With r²SCAN, we obtain for AlNbRh (P63/mmc, No. 194) a real part of the dielectric constant at a wavelength of 633 nm of -8.7 and an imaginary part of the relative permittivity at 633 nm of 33.
With r2SCAN+rVV10, we obtain for CsCl-type TmTl(110) grown on trigonal HfS2(0001) a shortest distance across the interface of 2.60 angstrom and a potential step due to the interface dipole of -1.33 eV.
With GGA-PBEsol, we obtain for HgS4Zn3 (P3m1, No. 156) (+1% biaxial strain in the (0001) plane) (remark: doubtful) an ε(0) of 11.
Calculations on a missing S atom (V_S) in PdPS (palladium phosphide sulfide) (Pbcn, No. 60) with HSE yield an acceptor level (0/1-) above E_v of 1.47 eV and an acceptor level (0/1-) below E_c of 0.34 eV.
Calculations on Ba2LaNbO6 (C2/m) with r²SCAN yield an ε(0) of 47. In experiments on it, the static permittivity is 45 (Hakki-Coleman resonator).
With r²SCAN, we obtain for K3Li2RhF9 (P-3m1) a m*_DOS (electrons) of 7.5 m0, a CB effective density of states at room temperature of 5.1e+20 per cm³, an E(next same-spin CB) − E(lowest CB) of 2.46 eV, an energy separation to the opposite-spin conduction band minimum of 2.29 eV, a m_h* of 17 m0 and a hole DOS mass m_dh of 13 m0.
With r2SCAN with spin–orbit coupling, we obtain for CoMgSb (P4/nmm, No. 129) a Co orbital magnetic moment (spin quantization axis along c) of 0.058 μB.
Calculations on CuGe4IrLa2 (Amm2, No. 38) with r²SCAN yield a single-crystal elastic constant C44 of 55.4 GPa, a single-crystal elastic constant C55 of 55.5 GPa and a single-crystal elastic constant C66 of 46.0 GPa.
With r²SCAN, we obtain for Ag2W2O7 (silver pyrotungstate) (P-1, No. 2) a κ_lat along the a axis at room temperature from the phonon Boltzmann equation in r2SCAN of 1.32 W/(m·K), a lattice thermal conductivity along the b axis at room temperature (BTE, r2SCAN) of 1.07 W/(m·K), a phonon thermal conductivity along the c axis at room temperature from r2SCAN Boltzmann transport calculations of 1.18 W/(m·K), a mean free path above which phonons carry half of the heat at room temperature (Boltzmann transport, r²SCAN) of 5.7 nm, an isotropic average of the lattice thermal conductivity tensor at room temperature without isotopic disorder (phonon Boltzmann equation, r2SCAN meta-GGA) of 1.15 W/(m·K) and a 4ph scattering rate Γ_4ph normalised by the total rate for heat-carrying modes at room temperature (BTE with r2SCAN force constants) of 19.8 %.
Calculations on PRu2S3 (P21, No. 4) with GGA-PBEsol yield a calculated band gap of 0.0 eV.
Calculations on WRu2Cu (Cmcm) with MACE-MPA-0 (machine-learned potential) yield a Hill shear modulus of 74.82 GPa, a Young's modulus (Voigt–Reuss–Hill average) of 206.3 GPa, a Poisson's ratio (Hill) of 0.379, an isotropic aggregate V_P of 5.327 km s⁻¹, a transverse elastic wave velocity in the polycrystal of 2.353 km s⁻¹ and a θ_D from elastic constants of 329.6 K.
With r²SCAN, we obtain for Al2Co3Ga (P4/mmm, No. 123) an imaginary part of the relative permittivity at 633 nm of 21.
With r²SCAN, we obtain for Sr2Ir2Zn3Ga (Cm) an interband imaginary permittivity ε″ at 0.5 eV of 59, an interband imaginary permittivity ε″ at 0.75 eV of 35, an interband imaginary permittivity ε″ at 1 eV of 28, an interband imaginary permittivity ε″ at 1.25 eV of 24, an interband imaginary permittivity ε″ at 1.5 eV of 23 and an interband imaginary permittivity ε″ at 2 eV of 19.
Calculations on AuPd6Sn (P4/mmm, No. 123) with r²SCAN yield a palladium 4d occupation number per atom of 9.4, a mean energy of the filled palladium 4d states measured from the Fermi level of -2.49 eV, a gold 5d occupation number per atom of 9.7, a mean energy of the filled gold 5d states measured from the Fermi level of -4.14 eV, a tin 5s occupation number per atom of 1.3 and a mean energy of the filled tin 5s states measured from the Fermi level of -8.19 eV.
Calculations on MnSO3·3H2O (P212121) with r2SCAN+U+rVV10 yield a splitting between the top valence band and the next same-spin band of 0.00 eV.
Calculations on NiO3Pd2 (P42/mmc, No. 131) with r2SCAN+U (remark: the magnetic order is undecided) yield a maximum local moment m_max of 1.59 μB, a μ_0M_s of 0.10 T, a magnitude of the spin polarisation P at the Fermi energy of 53 % and an energetic preference for ferromagnetism over the lowest-lying alternative ordering of -17 meV per magnetic atom.
With HSE06 with spin–orbit coupling, we obtain for p-type transport in wurtzite gallium monophosphide (P63mc, No. 186) a thermoelectric power (TEP) at 900 K with doping of 1e+18 per cubic centimetre of 638 μV K⁻¹, a thermoelectric power (TEP) at 900 K with doping of 1e+19 per cubic centimetre of 440 μV K⁻¹, a thermoelectric power (TEP) at 900 K with doping of 1e+20 per cubic centimetre of 250 μV K⁻¹ and a thermoelectric power (TEP) at 900 K with doping of 1e+21 per cubic centimetre of 102 μV K⁻¹.
With DD-RSH-CAM, we obtain for Mn on In's site in AgIn5S8 (F-43m) (site 16e at 0.63 0.63 0.63) a donor level (1+/0) above E_v of 0.30 eV, a donor level (1+/0) below E_c of 0.98 eV, an acceptor level (0/1-) above E_v of 0.62 eV and an acceptor level (0/1-) below E_c of 0.66 eV.
Calculations on C2TiV2 (R-3m, No. 166) with r²SCAN yield a reflectivity for light of wavelength 450 nm of 55 %, a reflectivity for light of wavelength 550 nm of 52 %, a reflectivity for light of wavelength 633 nm of 54 % and a reflectivity for light of wavelength 650 nm of 55 %.
With r2SCAN+rVV10, we obtain for the 121Sb Mössbauer effect in SSbY3 (Pnma, No. 62) a chemical isomer shift of antimony with respect to InSb of 1.77 mm/s, a signed quadrupole coupling constant (QCC) of Sb of 4.95 mm/s, an electric field gradient (EFG) V_zz at antimony nuclei of -11.3 ×10²¹ V/m² and an EFG asymmetry parameter η at the Sb site of 0.74.
Calculations on CaCrP2O7 (P-1) with r2SCAN+U yield an E_hull of 15 meV atom⁻¹ and a volumetric mass density of 3.29 g/cc.
Calculations on C28GeHf35Sb10Sn3Tl (R3, No. 146) with r²SCAN yield a volumetric mass density of 10.05 g/cc, a formation energy with respect to competing phases of 24 meV atom⁻¹, a cohesive energy of 7.00 eV per atom and a density of states at the Fermi level of 0.17 per eV per atom.
Calculations on CuSb2 (P-3m1, No. 164) with r2SCAN+rVV10 yield a formation energy from the elements of 0.1 eV per atom.
Calculations on RbS5Sr2U (Immm, No. 71) with r2SCAN+rVV10 yield an absolute value of the nuclear quadrupole coupling constant of strontium of 29.5 MHz and a max. NQR freq. (Sr) of 4.74 MHz.
Calculations on BGa3P4 (R3m, No. 160) (-2% uniaxial strain along [0001]) with GGA-PBEsol yield an elastic strain energy of 4.569 meV atom⁻¹ and a σ (uniaxial, tension positive) of -4.076 GPa.
Calculations on neutral O in an interstitial position (O_i) in Ba6N2P (P-1, No. 2) (36-atom cell, from the pure elements) with GGA-PBEsol (remark: doubtful: it relaxed to a cell whose proportions differ from the given one's by over 8%) yield an E_form of -4.5 eV.
Calculations on Ba2GdNbO6 (Fm-3m) with r²SCAN yield a μ_0M_s of 0.53 T.
With HSE, we obtain for O8PbSn3 (P2, No. 3) a calculated band gap of 2.2 eV.
With r2SCAN+rVV10, we obtain for Mg(HSeO3)2·4H2O (C2/c, No. 15) an electron effective mass of 3.80 m0.
Calculations on CoPtTi (Cmcm, No. 63) with r²SCAN yield a Ti spin moment magnitude (with SOC) of 0.35 μB and a Co spin moment magnitude (with SOC) of 1.38 μB.
With r2SCAN+SOC, we obtain for Zr2Pt (Immm) a D(E) averaged from about 0.4 eV below to about 0.4 eV above E_F of 0.573 states/eV per atom.
With r2SCAN+D3, we obtain for MoBr3 (molybdenum(III) bromide) (Pmmn, No. 59) a formation energy from the elements of -0.8 eV per atom. When MoBr3 (phase not stated) is measured, the formation enthalpy is -284 kJ/mol (298 K).